When Al2GaAs3 (space group Cc) is calculated with r2SCAN (remark: signs depend on the cell's orientation), the Pockels coefficient (r33) is 1.73 pm/V, the Pockels coefficient (r21) is 1.17 pm/V, the Pockels coefficient (r62) is 1.17 pm/V, the Pockels coefficient (r11) is -1.16 pm/V, the Pockels coefficient (r42) is -0.82 pm/V and the Pockels coefficient (r51) is -0.82 pm/V. We ran r2SCAN on monoclinic MoGd2O6 and found that its distance to the next valence band of its spin is 0.13 eV. We ran PBEsol on FeNaF3 (space group Cmcm) and found that its density is 3.926 g/cm³, its mean distance to the nearest neighbour is 2.113 Å, its lattice constant a is 2.925 Å, its lattice constant b is 10.50 Å, its lattice constant c is 7.482 Å and its mean distance from Fe to its 6 nearest neighbours is 2.075 Å. Experiment gives it a = 3.138, b = 10.209, c = 7.459 Å (on the paper's own axes). We ran r2SCAN on the (01-12) face of PtB (space group R-3m) (terminated by B over Pt) and found that its tensile surface stress averaged over directions is 2.9 N/m.